Mercury (Hg)
Atomic electron affinity: no stable anion

Barium (Ba)
Atomic electron affinity: 14 kJ/mol

Titanium (Ti)
Atomic electron affinity: 7.3 kJ/mol

Hydrogen (H)
Atomic electron affinity: 73 kJ/mol

Cerium (Ce)
Atomic electron affinity: 58 kJ/mol

Indium (In)
Atomic electron affinity: 37 kJ/mol

Phosphorus (P)
Atomic electron affinity: 72 kJ/mol

Gallium (Ga)
Atomic electron affinity: 29 kJ/mol

Bromine (Br)
Atomic electron affinity: 325 kJ/mol

Potassium (K)
Atomic electron affinity: 48 kJ/mol